Ba4LuSbO8 (Cmmm) by r2SCAN -> m_e* along a 0.49 m_e, electron effective mass m_e* along the c direction 0.50 m_e, electron mass parallel to the b-axis 0.79 m_e
germanium dioxide (GeO₂) (No. 40) by r2SCAN -> frequency of the highest polar LO mode 968 cm^-1
L-LiTa₃O₈ by HSE06 -> net magnetization 0.0 μB per atom
cubic titanium trialuminide, +1% biaxial strain parallel to (001) by WC -> min. optical phonon freq. at Γ (imag. as negative) 248.7 cm^-1
PtSeS (No. 11) by r²SCAN+rVV10 -> vibrational Helmholtz free energy at 50 K 38 meV atom⁻¹, vibrational Helmholtz free energy at 100 K 35 meV atom⁻¹, vibrational Helmholtz free energy at 200 K 20 meV atom⁻¹, vibrational Helmholtz free energy at 298 K -6 meV atom⁻¹, vibrational Helmholtz free energy at 600 K -125 meV atom⁻¹, vibrational Helmholtz free energy at 1000 K -343 meV atom⁻¹
LiTi₂O₄ spinel by r²SCAN0 -> length of lattice vector a 8.407 Å [experiment: a = 8.391 Å (diffraction)]
Mg2Ru3O8 (C2/m) by LDA -> net magnetization 0.1 μB per atom
Rb₂NaCoF₆ (No. 71) by HSE06 -> high-frequency dielectric constant 2.21, real part of the refractive index 1.49, optical birefringence 0.010, sub-bandgap reflectance 0.038, electronic polarisability 10.2 Å³ per formula unit
Mg₂Pd₉Te (No. 123) by r2SCAN -> E_form -0.4 eV atom⁻¹
Sc3S (Cmcm) by r2SCAN (remark: metallic, and in good metals electrons carry most of the heat) -> bulk-to-shear modulus ratio 1.49, longitudinal wave velocity 6.38 km s⁻¹, S-wave velocity V_S 3.80 km s⁻¹, average speed of sound 4.20 km s⁻¹, θ_D 461 K, lower limit of lattice thermal conductivity 1.1 W/m-K
MgPdZn₂ (No. 59) by r2SCAN -> elastic stiffness C11 196 GPa, elastic stiffness C12 65.2 GPa, elastic stiffness C13 65.3 GPa, elastic stiffness C22 162 GPa, elastic stiffness C23 74.7 GPa, elastic stiffness C33 143 GPa
1T-ZrSe2 (P-3m1), neutral Zr vacancy, Zr-rich by r²SCAN+rVV10 -> change in total magnetization 0.0 Bohr magnetons